DFT results

crystal	symmetry	case	measured	theory	remark	result
hexagonal LiB	P63/mmc, No. 194	-	-	r²SCAN	-	unscreened free-electron (Drude) plasma energy 4.89 eV; smallest principal Drude plasma energy ħω_p 2.56 eV; lowest plasmon excitation energy 7.21 eV; localised surface plasmon Q factor (−ε_1/ε_2) for 633 nm light 1.6; solar absorptance at zero transmittance 53 %; daylight transmittance of a 10 nm film 56 %
brannerite-type CuV2O6	C2/m, No. 12	-	-	HSE	-	computed bandgap energy 3.3 eV
monoclinic CdAlSiN3	P21, No. 4	+1.5% (100) biaxial strain	-	HSEsol	-	V/N 11 Å3/atom
La5Au	Cm	-	-	r²SCAN	-	magnetisation μ_0M 0.009 T; electron spin polarisation at ε_F -5 %
triclinic YMoN2	P-1, No. 2	-	-	r²SCAN	-	D_calc 7.44 g cm⁻³; ΔE vs. competing phases 155 meV/atom; atomisation energy per atom 5.99 eV per atom
tetragonal Ir3ZnIn2	P4/mmm, No. 123	-	-	r²SCAN	-	V/N 16 Å3/atom
YPt5Al2	I4/mmm	-	-	r²SCAN	-	ε′(633 nm) 6.8; optical dielectric constant (imaginary part, 633 nm) 20
(10-10)-oriented hexagonal Y5In3 surface	P63/mcm, No. 193	YIn termination above Y	-	r²SCAN	-	work function φ 3.5 eV
NaClO4·2H2O	P-1	-	-	r2SCAN+rVV10	-	11 component of the elastic stiffness tensor in Voigt notation 24.8 GPa; 12 component of the elastic stiffness tensor in Voigt notation 17.1 GPa; 13 component of the elastic stiffness tensor in Voigt notation 14.0 GPa; 22 component of the elastic stiffness tensor in Voigt notation 33.0 GPa; 23 component of the elastic stiffness tensor in Voigt notation 19.8 GPa; 33 component of the elastic stiffness tensor in Voigt notation 27.5 GPa
tetragonal Sr2Pd4ZnSb3	P-4m2, No. 115	-	-	r²SCAN	-	width of the energy range where the principal components of Re ε differ in sign 0.00 eV; average imaginary part of the interband relative permittivity (800–2500 nm) 24
K4SrU3O12	Im-3m	-	-	r²SCAN	-	electric field gradient (EFG) V_zz at potassium nuclei 0.96 ×10²¹ V/m²; EFG asymmetry (K) 0.00; K quadrupolar coupling magnitude 1.40 MHz; highest NQR transition frequency for K 0.702 MHz; electric field gradient (EFG) V_zz at strontium nuclei 0.00 ×10²¹ V/m²; electric field gradient (EFG) V_zz at uranium nuclei 38.5 ×10²¹ V/m²
trigonal CdZnO2	P3m1, No. 156	-	-	HSE	-	ε_inf 4.31; refractive index (RI) 2.08; birefringence Δn 0.062; sub-bandgap reflectance 0.122; α_e 6.97 Å³ per formula unit
rhombohedral Sr3Rh2O6	R-3c, No. 167	-	-	r²SCAN	-	conduction-band density-of-states effective mass 9.4 mₑ; effective density of states at the conduction band edge at 300 K 7.3e+20 cm^-3; E_CB2 − E_CB1 0.00 eV; m_h 3.4 mₑ; density of states effective mass of holes 8.3 mₑ; effective density of states in the valence band at 300 K 6e+20 cm^-3
tetragonal BaYF5	P4/mmm, No. 123	-2.25% (001) biaxial strain	-	HSE06+BSE	-	binding energy of the lowest zero-momentum exciton 1.194 eV; BSE refractive index at 589 nm 1.691
orthorhombic BaAg6Au6	Immm, No. 71	-	-	r²SCAN	-	computed band gap including spin-orbit coupling 0.00 eV
cubic YMgPdPt	F-43m, No. 216	-	-	r²SCAN	-	number of electrons in occupied 4d states per Y atom 2.2; DOS-weighted average of E − E_F over occupied Y 4d states -3.03 eV; number of electrons in occupied 4d states per Pd atom 9.4; DOS-weighted average of E − E_F over occupied Pd 4d states -3.21 eV; number of electrons in occupied 5d states per Pt atom 9.2; DOS-weighted average of E − E_F over occupied Pt 5d states -3.40 eV
Cs2HfCl2F4	C2/m	-	-	r2SCAN with spin–orbit coupling	-	valence-band spin splitting 0.00 meV; valence-band spin-splitting coefficient α 0.00 eV Å; conduction-band spin splitting 0.00 meV; SOC-induced spin-splitting parameter α (conduction band) 0.00 eV Å
melt-quenched amorphous Si0.87Al0.13O1.935	-	-	-	r2SCAN with HSE06's shift	a learned potential made the glass	computed Tauc band gap 7.24 eV; n (λ = 633 nm) 1.476
monoclinic Sm2O3	C2/m, No. 12	-	a = 14.16, b = 3.621, c = 8.84 Å (powder X-ray diffraction, on the paper's own axes)	vdW-DF3-opt2	-	unit-cell edge length a 14.191 angstrom; length of lattice vector b 3.612 angstrom; cell length c 8.848 angstrom; crystallographic angle β 99.83 deg
hexagonal Mg2PdSi	P63/mmc, No. 194	-	-	r²SCAN	-	Pd quadrupolar coupling magnitude 110 MHz; highest NQR transition frequency for Pd 33.1 MHz; electric field gradient (EFG) V_zz at silicon nuclei 5.82 ×10²¹ V/m²; EFG asymmetry (Si) 0.00
trigonal W3MoSe4S4	P3m1, No. 156	-	-	r2SCAN+rVV10	-	formation energy from the elements -0.8 eV per atom
rhombohedral Hf2VCr2N5	R3m, No. 160	-	-	GGA-PBEsol	doubtful	electronic density of states near the Fermi level (within about 0.2 eV) 0.393 states/eV per atom; spin polarization P close to the Fermi level 33.80 %
hexagonal SrF2	P-62m, No. 189	at T = 300 K	SrF2 (Fm-3m): thermal conductivity 0.1 W/(cm K), thermal conductivity 8 W/(m K) (undoped)	r²SCAN	-	lattice thermal conductivity along the a axis 1.8 W m-1 K-1; κ_L,b 1.8 W m-1 K-1; lattice thermal conductivity along the c axis 2.2 W m-1 K-1
trigonal PbBiPuO6	P-31c, No. 163	-	-	r²SCAN	-	V/N 16 Å3/atom
orthorhombic VMoCoPt	Pmmm, No. 47	-	-	r2SCAN with spin–orbit coupling	-	orbital moment μ_L of Co for spins parallel to the a axis 0.038 μB
rhombohedral BaNiS2O8	R-3, No. 148	using the BaNiSe2O8 cell parameters	-	DFT-LDA	-	magnetic moment per atom 0.2 μ_B/atom
triclinic Na2InBiIBr5	P1, No. 1	-	-	r²SCAN	-	polycrystalline transverse sound velocity 1.107 km s⁻¹; elastic-constant Debye temperature T_D 113.0 K
W4B3	-	slab cut parallel to the (010) plane, approximately 8 Å thick, with Mo on the outermost W sites	-	vdW-DF3-opt1	-	work function φ 4.7 eV
cubic Na6Au2O	Fm-3m, No. 225	-	-	r²SCAN	-	absorptive part of the interband relative permittivity at 0.5 eV 2.4; absorptive part of the interband relative permittivity at 0.75 eV 21; absorptive part of the interband relative permittivity at 1 eV 27; absorptive part of the interband relative permittivity at 1.25 eV 9.7; absorptive part of the interband relative permittivity at 1.5 eV 5.8; absorptive part of the interband relative permittivity at 2 eV 2.1
monoclinic TlAg2CoF8	P2/m, No. 10	-	-	r2SCAN+U	-	distance to the convex hull 34 meV/atom; D_calc 5.81 g cm⁻³; heat of formation with spin-orbit effects included -1.764 eV per atom
tetragonal Cd4S3Se	I4/mmm, No. 139	+2% [100] uniaxial strain	-	HISS	-	computed smallest valence-to-conduction band gap at the same k-point 2.074 eV; E(ε) − E(0) 2.414 meV/atom; axial stress under uniaxial loading (tensile positive) 1.809 GPa
Ba2LaTaO6	C2/m	at 2.5 GPa	-	PET-MAD-S 1.6 (machine-learned potential)	-	lowest optical phonon frequency at Γ (imaginary shown as negative) 53.11 cm-1